Calculated properties

Formula	Space group	System	Theory	Remark	Result	expt.
NbMo14Cr	P4/mmm, #123	-	r²SCAN	-	distance between the nearest molybdenum and chromium atoms 2.70 Å; minimum Mo–Mo interatomic distance 2.70 Å; distance between the nearest niobium and molybdenum atoms 2.74 Å	-
Ba5Ga5As	P-6m2, #187	-	r²SCAN	-	rigidity modulus 22.1 GPa; Young's modulus 54.6 GPa; Poisson ratio (ν) 0.24; mass density 5.65 g/cc; bulk modulus of elasticity 34.4 GPa; elastic anisotropy (universal index) 0.13	-
WRu6Ga5	Cmmm, #65	-	r²SCAN	-	magnetization M 0.00 μB per atom	-
CdZnS2	P3m1, #156	-	r²SCAN	-	avg. Bader charge (Cd) 0.93 e; avg. Bader charge (Zn) 0.98 e; avg. Bader charge (S) -0.95 e	-
NbAgIn2	P4/mmm, #123	neutral niobium interstitial, 32-atom cell	rev-vdW-DF2	-	electronic DOS in a window of about ±0.4 eV centered on the Fermi energy 0.517 states/eV per atom	-
wurtzite ZnO	P63mc	vacancy of Zn next to a vacancy of Zn	HSE	the host may rearrange around v_Zn–v_Zn(0); shallow levels aren't counted	upper limit of the stable charge-state range 0 e	-
Zr2ON2	P1, #1	-	r²SCAN	-	energy above the hull (EAH) 6 meV per atom; cohesive energy per atom 7.16 eV/atom; mass density 5.76 g/cc	-
AuCuZn2	Pmmn, #59	-	r²SCAN	-	a 4.414 Å; cell parameter along the b axis 5.598 Å; c-axis length 4.564 Å	-
GaAs	-	boron replacing gallium paired with arsenic on the gallium site	r²SCAN	-	(+2/+1) double donor level above the valence band 0.12 eV; (+1/0) donor level above the valence band 0.53 eV	-
CaZrN2	R-3m, #166	-	an optimally tuned hybrid (PBE-based, with a spin-orbit correction)	-	calculated smallest vertical gap minus fundamental gap at the optimally tuned hybrid level 0.68 eV	-
SnGeSi8	Imm2, #44	-	SCAN+rVV10	-	cell volume per atom 21.4 Å^3/atom	-
W2Mo2SSe7	P3m1, #156	-	LAK	doubtful: it includes the strain energy of another functional's geometry	enthalpy of formation -0.60 eV/atom	-
GeSiC2	P-6m2	at 3 GPa	r2SCANh	-	calculated min. direct gap 2.341 eV	-
glassy Si:H (35 at.% H, ρ = 1.953 g/cm³)	-	-	r2SCAN+rVV10	a learned potential made the glass; the alloy has partly unmixed	Cahill-Pohl lower limit to the thermal conductivity at 300 K 1.0 W/mK; high-temperature k_min from the Cahill model 1.2 W/mK; longitudinal acoustic velocity 6.37 km/s; shear wave speed 3.60 km/s	-
ZrP2O5F4	P21/m, #11	(100)-oriented surface	r2SCAN+rVV10	-	surface energy per unit area 0.13 J/m²	-
Ag3Bi2SnSe6	C2/m, #12	-	r²SCAN	-	interband imaginary permittivity ε″ at 0.5 eV 0.50; interband imaginary permittivity ε″ at 0.75 eV 18; interband imaginary permittivity ε″ at 1 eV 6.5; interband imaginary permittivity ε″ at 1.25 eV 5.7; interband imaginary permittivity ε″ at 1.5 eV 6.2; interband imaginary permittivity ε″ at 2 eV 14	-
Sc2MgIn5	Amm2, #38	-	r²SCAN	-	cell volume per atom 22.5 Å^3/atom	-
Na3Ca2NpS6	C2/m, #12	-	r²SCAN	-	cell volume per atom 22.9 Å^3/atom	-
PbClI	P3m1, #156	free-standing 2D crystal, 1 layer	vdW-DF-cx	doubtful	surface EA 3.45 eV	-
ThCr2Si2-type KNi2Se2	I4/mmm	-	HSE	-	calculated E_gap 0.00 eV	band gap 0 eV (a metal, no gap)
C13H14BrCuN3O6	P-1, #2	-	r2SCAN+rVV10	-	n(N 2p) per atom summed over filled states 3.0; nitrogen 2p band centre (filled states only, valence band top at zero) -6.05 eV; n(H 1s) per atom summed over filled states 0.6; hydrogen 1s band centre (filled states only, valence band top at zero) -6.58 eV; n(Cu 3d) per atom summed over filled states 9.3; copper 3d band centre (filled states only, valence band top at zero) -2.40 eV	-
YMgAlSe4	Imma, #74	selenium vacancy, site 8i at 0.24 0.25 1.0, in the growth that favours it most	r2SCAN+rVV10 with HSE06 band edges	further charges may be stable	formation energy (charge +2, Fermi level at VBM) -1.02 eV; formation energy (charge +1, Fermi level at VBM) 0.29 eV; formation energy (charge 0, Fermi level at VBM) 1.66 eV	-
hexagonal Tb(OH)3	-	-	r²SCAN	without LO-TO splitting	highest-frequency Γ mode without LO–TO splitting 3799 1/cm	-
CuNbO3	P21/c, #14	oxygen vacancy, site 4e at 0.25 0.62 0.01, in the growth that favours it most	r2SCAN with HSE06 band edges	further charges may be stable	energy of defect formation with the Fermi level at the gap centre 2.25 eV	-
Lu15ZrO24	C2, #5	-	r²SCAN	-	magnetization M 0.00 μB per atom	-
GaAlNSb	P-4m2, #115	-	HSE	-	lowest zone-center optical phonon frequency (negative if imaginary) -72.08 1/cm	-
Ba4Sb6O19	I23, #197	-	r²SCAN	-	bulk modulus 103 GPa	-
CuNb2Te4	Pm, #6	-	r²SCAN	-	principal component of the electric field gradient at the copper site -1.40 ×10²¹ V/m²; asymmetry parameter of the electric field gradient at Cu 0.07; Cu NQCC (absolute value) 7.46 MHz; Cu NQR frequency ν_NQR (highest line) 3.73 MHz	-
Sr2HfPtO6	C2/m, #12	+1.5% biaxial strain in the (001) plane	GGA-PBEsol	-	elastic strain energy 4.272 meV per atom; average in-plane stress (tensile positive) 3.555 GPa	-
WTeO6	Cmmm, #65	+1.6% biaxial strain in the (100) plane	r²SCAN	-	average in-plane stress (tensile positive) 7.363 GPa	-
CaPt4In6	P-6m2, #187	-	r²SCAN	metallic, and in good metals electrons carry most of the heat	Pugh's ratio B/G 4.40; longitudinal sound velocity 3.65 km/s; shear sound velocity 1.52 km/s; mean sound speed 1.72 km/s; Debye temperature 187 K; minimum lattice thermal conductivity 0.49 W/mK	-
BaZnP2O7	P-1, #2	barium interstitial	r2SCAN with HSE06 band edges	further charges may be stable	N_unpaired (q = +2) 0.00; N_unpaired (q = +1) 1; N_unpaired (q = 0) 0.00	-